Crystal  Space group  System  Method  Remark  Result  experiment
As2TeSe2  R3m  electrons  HSE06 + SOC  -  S (600 K, doping 1e+18 cm⁻³) -486 μV K⁻¹; S (600 K, doping 1e+19 cm⁻³) -304 μV K⁻¹; S (600 K, doping 1e+20 cm⁻³) -158 μV K⁻¹; S (600 K, doping 1e+21 cm⁻³) -89 μV K⁻¹  -
Y2C3N6  C2/m  -1.2% isotropic strain within the (001) plane  r2SCAN  -  unit cell dimension a 14.12 angstrom; unit cell dimension b 3.729 angstrom; lattice constant c 5.244 angstrom; mass per unit volume 3.599 g/cc; average distance from each atom to its closest neighbor 1.425 angstrom; smallest first-neighbour distance of carbon 1.209 angstrom  -
AlZn4Sc  C2/m  -  r2SCAN  -  average QTAIM atomic volume of Sc 11.2 Å^3; average QTAIM atomic volume of Zn 17.2 Å^3; average QTAIM atomic volume of Al 14.8 Å^3  -
TaYGe  P4/nmm  (100) facet, slab thickness = 10.0 Å  HSEsol+SOC  -  workfunction 3.87 eV  -
Ti(0001) on LiYF4(112) (scheelite structure)  -  -  r2SCAN+rVV10  -  interfacial separation 1.52 angstrom  -
RuMnY  Imma  -  r2SCAN  -  hyperbolic spectral bandwidth Δ(ħω) 0.00 eV; average interband contribution to Im(ε) in the 800–2500 nm range 43  -
Ta4Si3P  R-3m  -  HSE06  -  computed bandgap energy 0.00 eV  -
AlFe4Ge  C2/m  -  r2SCAN + SOC  -  anisotropy constant K 0.065 MJ/m³; E_MCA 0.0076 meV per magnetic atom; magnetic anisotropy field HK 0.10 T; hardness parameter κ 0.18; upper bound on (BH)_max 122 kJ/m³; μ₀M_spin 1.57 T  -
MnCd2Se3  Cc  -  r2SCAN+rVV10  -  maximum spin moment within an atomic sphere 4.26 μB; relative energy of the lowest-lying non-altermagnetic spin structure (lowest altermagnet taken as zero) -2.8 meV per magnetic atom  -
C4H10Cl2N2NiO2  P2_1/c  -  r2SCAN+rVV10  -  spin splitting between the valence band edges 0.05 eV; width of the fully spin-polarized energy window above the CBM 1.81 eV  -
ZnCaSrSbP  Cmc2_1  electrons as charge carriers  HSE06 + SOC  -  S (300 K, doping 1e+18 cm⁻³) -484 μV K⁻¹; S (300 K, doping 1e+19 cm⁻³) -290 μV K⁻¹; S (300 K, doping 1e+20 cm⁻³) -115 μV K⁻¹; S (300 K, doping 1e+21 cm⁻³) -16 μV K⁻¹  -
SrSb2O6  P6_3/mcm  -  HSE06  -  computed min. direct gap 5.08 eV; computed band gap with SOC 4.69 eV; computed SOC-corrected minimum direct gap 5.08 eV  SrSb2O6 (P-31m): band gap 5.0 eV (powder, optical)
ThOSe  P4/nmm  interstitial Se, defect formation energy minimized over growth conditions  r2SCAN with HSE06 band edges  further charges may be stable  E_form (EF at midgap) 4.19 eV  -
Zr2IrP  P21/m  -  r2SCAN  metallic, and in good metals electrons carry most of the heat  K/G 2.19; longitudinal wave velocity 5.37 km s⁻¹; shear sound velocity 2.86 km s⁻¹; average sound velocity 3.20 km s⁻¹; θD 362 K; minimum lattice thermal conductivity κ_min 0.89 W/(m·K)  -
Al2AgCuPtRhTi2  I-4  -  r2SCAN-L  doubtful: it includes the strain energy of another functional's geometry  ΔE_mix vs. P-4m2 Ti2RhPtCu2Al2 and P-4m2 Ti2RhPtAg2Al2 2.207 meV/atom  -
LiKGeCl6  F-43m  -  LDA+SOC  -  conduction-band effective mass 0.36 mₑ  -
MgH2F4  Fddd  -  r2SCAN  -  energy above the ground-state hull 44 meV/atom; E_coh 3.95 eV/atom; mass per unit volume 2.94 g/cc  -
AcNaSbH  P-6m2  +2% strain applied along the [0001] axis  rVV10  -  lowest q = 0 optical phonon frequency ν_opt (minus sign if imaginary) 57.26 cm^-1  -
CuYCs2Br6  Fm-3m  -  HSE06  -  computed min. direct gap 4.34 eV; computed band gap with SOC 4.12 eV  -
Sc3Ga5O12  Ia-3d  -  r2SCAN  -  volume per atom 10.7 Å³ per atom  -
Ir2MnHf  Pmmm  -  r2SCAN  -  bare plasma frequency ωpl 3.91 eV; rms Fermi velocity ⟨v_F²⟩^(1/2) 5.88 ×10⁵ m/s; λ × ρ0 20.5 ×10⁻¹⁶ Ω m²; minimum plasma frequency 3.34 eV; largest principal value of ωp 4.43 eV; ρ × λ (best axis) 15.3 ×10⁻¹⁶ Ω m²  -
CaSc2Pt3  P4/mmm  -  r2SCAN  -  rigidity modulus 40.5 GPa; elastic modulus (E) 108 GPa; Poisson ratio 0.34; mass per unit volume 10.5 g/cc; bulk modulus 111 GPa; universal anisotropy factor AU 0.23  -
half-Heusler NiTiSi  -  -  r2SCAN  -  average QTAIM atomic volume of Ti 9.8 Å^3; average QTAIM atomic volume of Ni 15.3 Å^3; average QTAIM atomic volume of Si 17.4 Å^3  -
Zn2MgF6  P4_2/mnm  -  r2SCAN  without LO-TO splitting  maximum zone-center phonon frequency (no LO-TO splitting) 538 cm^-1  -